First-principles data

Formula  Space group  Functional  Result  measured
HfZrB4  P6/mmm, hexagonal  r2SCAN  G-modulus 247 GPa; Young modulus 557 GPa; Poisson ratio (ν) 0.13; calculated density 8.59 g/cm³; bulk modulus 249 GPa; universal elastic anisotropy (AU) 0.14  HfZrB4 (alloy, P6/mmm): Young's modulus = 528.2 GPa (98% dense, micro-indentation)
Ca2Pt6B  Fm-3m  r2SCAN  G-modulus 50.9 GPa; Young modulus 139 GPa; Poisson ratio (ν) 0.36; calculated density 14.6 g/cm³; bulk modulus 170 GPa; universal elastic anisotropy (AU) 0.04  -
LiFeP  P4/nmm, tetragonal  r2SCAN  G-modulus 44.2 GPa; Young modulus 103 GPa; Poisson ratio (ν) 0.17; calculated density 3.71 g/cm³; bulk modulus 51.8 GPa; universal elastic anisotropy (AU) 0.42  -
La2CuZn3Ge4  P-4m2, tetragonal  r2SCAN  G-modulus 43.8 GPa; Young modulus 112 GPa; Poisson ratio (ν) 0.28; calculated density 7.11 g/cm³; bulk modulus 84.8 GPa; universal elastic anisotropy (AU) 0.21  -
La4Cu2Ag5  P2/m, monoclinic  r2SCAN  G-modulus 13.2 GPa; Young modulus 36.7 GPa; Poisson ratio (ν) 0.40; calculated density 7.48 g/cm³; bulk modulus 58.3 GPa; universal elastic anisotropy (AU) 0.84  -
MgTiO2  P-6m2  r2SCAN  G-modulus 124 GPa; Young modulus 310 GPa  -
TbIr3B2  P6/mmm  r2SCAN  G-modulus 135 GPa; Young modulus 346 GPa; Poisson ratio (ν) 0.28; calculated density 15.7 g/cm³; bulk modulus 264 GPa; universal elastic anisotropy (AU) 0.45  -
Sr7Sb3O2  I4/mmm  r2SCAN+rVV10  G-modulus 26.9 GPa; Young modulus 67.7 GPa; Poisson ratio (ν) 0.26; calculated density 4.88 g/cm³; bulk modulus 46.4 GPa; universal elastic anisotropy (AU) 0.38  -
Pr2TcO5  I4/m, tetragonal  r2SCAN  G-modulus 68 GPa; Young modulus 178 GPa  -
rhombohedral Ni3C  -  r2SCAN  G-modulus 71.3 GPa; Young modulus 193 GPa; Poisson ratio (ν) 0.35; calculated density 8.15 g/cm³; bulk modulus 217 GPa; universal elastic anisotropy (AU) 0.66  Ni3C (trigonal, R-3c): density = 7.957 g/cm³
TaMo2S6  P63/mcm, hexagonal  r2SCAN  G-modulus 27 GPa; Young modulus 67 GPa  -
ZrTi4S8  R-3m, rhombohedral  r2SCAN  G-modulus 52.4 GPa; Young modulus 128 GPa; Poisson ratio (ν) 0.22; calculated density 3.65 g/cm³; bulk modulus 75.5 GPa; universal elastic anisotropy (AU) 0.44  -
GdCr2Si2  I4/mmm, tetragonal  r2SCAN  G-modulus 70.1 GPa; Young modulus 170 GPa; Poisson ratio (ν) 0.21; calculated density 6.12 g/cm³; bulk modulus 98.0 GPa; universal elastic anisotropy (AU) 0.43  -
CH3CoNa3O7P2  P21/m, monoclinic  r2SCAN+rVV10  G-modulus 23.9 GPa; Young modulus 61.5 GPa; Poisson ratio (ν) 0.29; calculated density 2.74 g/cm³; bulk modulus 44.9 GPa; universal elastic anisotropy (AU) 0.71  -
Mg2Ir3Si  R-3m, rhombohedral  r2SCAN  G-modulus 79.9 GPa; Young modulus 211 GPa; Poisson ratio (ν) 0.32; calculated density 11.7 g/cm³; bulk modulus 192 GPa; universal elastic anisotropy (AU) 0.59  -
Sc5Ru4Cu  P4/mmm  r2SCAN  G-modulus 57.3 GPa; Young modulus 151 GPa; Poisson ratio (ν) 0.31; calculated density 7.00 g/cm³; bulk modulus 135 GPa; universal elastic anisotropy (AU) 0.41  -
Zr5Ir3  P63/mcm, hexagonal  r2SCAN  G-modulus 51 GPa; Young modulus 138 GPa  -
CrSnS3  P21/m, monoclinic  r2SCAN+rVV10  G-modulus 25.5 GPa; Young modulus 64.1 GPa; Poisson ratio (ν) 0.26; calculated density 4.35 g/cm³; bulk modulus 35.9 GPa; universal elastic anisotropy (AU) 3.2  -
Mg2Ga2Te5  P-3m1, trigonal  r2SCAN+rVV10  G-modulus 18.2 GPa; Young modulus 46.1 GPa; Poisson ratio (ν) 0.26; calculated density 5.14 g/cm³; bulk modulus 31.3 GPa; universal elastic anisotropy (AU) 0.51  -
B3 ZnO  -  r2SCAN+rVV10  G-modulus 39 GPa; Young modulus 108 GPa  ZnO (P63mc): shear modulus = 44.2 GPa, Young's modulus = 123.5 GPa (bulk reference value, conventional grain size)
Ca2Zn3Ge  Pmc21, orthorhombic  r2SCAN  G-modulus 38.4 GPa; Young modulus 93.6 GPa; Poisson ratio (ν) 0.22; calculated density 4.72 g/cm³; bulk modulus 55.2 GPa; universal elastic anisotropy (AU) 0.35  -
C10H5FN2  P-1, triclinic  r2SCAN+rVV10  G-modulus 5.3 GPa; Young modulus 14.0 GPa; Poisson ratio (ν) 0.32; calculated density 1.46 g/cm³; bulk modulus 11.7 GPa; universal elastic anisotropy (AU) 4.8  -
TlSe-type InGaSe2  -  r2SCAN+rVV10  G-modulus 25.5 GPa; Young modulus 62.3 GPa; Poisson ratio (ν) 0.22; calculated density 5.67 g/cm³; bulk modulus 37.1 GPa; universal elastic anisotropy (AU) 0.27  -
Pt7I8Br6  P1, triclinic  r2SCAN  G-modulus 5 GPa; Young modulus 12 GPa  -